Task: estimate the r2SCAN meta-GGA result for Na5InO4 (P-42m).
Answer: magnetic moment 0.0 μ_B/atom

Task: estimate the PET-OMat-S (machine-learned potential) result for diamond (C) (under 8 GPa).
Answer: mean phonon thermal conductivity κph at a temperature of 300 K 2371 W m⁻¹ K⁻¹ and lattice thermal conductivity (κxx + κyy + κzz)/3 at 300 K with one isotope per element 3316 W m⁻¹ K⁻¹
As measured, C (Fd-3m) at ambient pressure has a thermal conductivity of 2200 W/(m K) (300 K).

Task: estimate the r²SCAN+U result for NiP2O6 (P-31m).
Answer: mean atomic volume 9 Å³ per atom

Q: What does DFT (PBEsol) give for TaMoN2 (P-6m2)?
A: The enthalpy of formation is -0.9 eV/atom.

Task: estimate the r2SCAN meta-GGA result for Zr3Ti2Si3 (P63/mcm).
Answer: enthalpy of formation -0.9 eV/atom

Task: estimate the r2SCAN meta-GGA result for SrLaNiO4 (Cmmm).
Answer: mass per unit volume 6.40 g/cm^3, energy above the convex hull of competing phases -21 meV/atom and cohesive energy of the solid 5.77 eV/atom

Task: estimate the r²SCAN+U result for Cr2SiO6 (P42/mnm).
Answer: mass per unit volume 4.73 g/cm^3 and electronic density of states at the Fermi level N(EF) 0.158 per eV per atom

Q: What does r²SCAN+rVV10 give for BiSbSe2S (Pnma)?
A: The mean atomic volume is 27 Å³ per atom.

Q: What does DFT (PBEsol) give for 3R-CuInO2 (under 6 GPa)?
A: The Voigt–Reuss–Hill shear modulus is 34.01 GPa, the VRH Young's modulus is 95.40 GPa, the elastic stiffness coefficient c11 is 206.3 GPa, the elastic stiffness coefficient c12 is 100.1 GPa and the elastic stiffness coefficient c13 is 138.4 GPa.

Task: estimate the rev-vdW-DF2 result for Nowotny–Juza LiZnN.
Answer: mean atomic volume 10 Å³ per atom
When it is measured, the volume is 9.67 Å³/atom (diffraction).

Q: What does r2SCAN meta-GGA give for CaMnSb2 (Pnma)?
A: The mean atomic volume is 26 Å³ per atom.

Task: estimate the r²SCAN+rVV10 result for La2(CN2)3 (C2/m).
Answer: mass per unit volume 4.06 g/cm^3, energy above the convex hull of competing phases -321 meV/atom and cohesive energy of the solid 6.44 eV/atom

Task: estimate the HSEsol result for Ba4As3 (I-43d).
Answer: magnetic moment 0.1 μ_B/atom

Task: estimate the DFT (PBE) result for ErPt2Si2 (P4/nmm).
Answer: mean atomic volume 17 Å³ per atom

Task: estimate the MACE-MPA-0+D3(BJ) (machine-learned potential) result for Sr2HfPbO6 (P4/m) (remark: without LO-TO splitting).
Answer: highest phonon wavenumber at q = 0 (without LO–TO splitting) 697 cm⁻¹

Q: What does rigid-ion Morse (force field) give for Ba2TiSnO6 (P4/mmm) (-2.25% (110) biaxial strain)?
A: The mean atomic volume is 13 Å³ per atom.

Q: What does r2SCAN meta-GGA give for AcPdSi3 (I4mm)?
A: The r2SCAN square-wire resistivity ρ (w = 8 nm, T = 300 K) is 24.6 μΩ cm.

Q: What does DFT (PBEsol) give for MoSiC2 (P63mc) (remark: without LO-TO splitting)?
A: The highest phonon wavenumber at q = 0 (without LO–TO splitting) is 777 cm⁻¹.

Task: estimate the r²SCAN, averaged at 300 K result for Li2MgCdSb2 (I-42d).
Answer: mean hole effective mass mh* 0.40 m0

Task: estimate the DFT (PBEsol) result for YScInN3 (I4mm).
Answer: enthalpy of formation -1.2 eV/atom

Task: estimate the r2SCAN meta-GGA result for LaPd2P2 (I4/mmm).
Answer: mass per unit volume 7.79 g/cm^3, cohesive energy of the solid 4.87 eV/atom and electronic density of states at the Fermi level N(EF) 0.29 per eV per atom

Task: estimate the r²SCAN+U+rVV10 result for CuVBr3 (Cmcm).
Answer: largest atom-resolved magnetic moment 2.54 μ_B, spontaneous magnetization 0.00 T and min(E_non-FM) − EFM -74.6 meV per magnetic atom

Task: estimate the r2SCAN meta-GGA result for U2CuGa3 (Pmm2).
Answer: mean atomic volume 18 Å³ per atom

Task: estimate the r²SCAN+U result for MgFeSn2O6 (P1).
Answer: largest atom-resolved magnetic moment 3.42 μ_B, spontaneous magnetization 0.00 T and min(E_non-FM) − EFM -1 meV per magnetic atom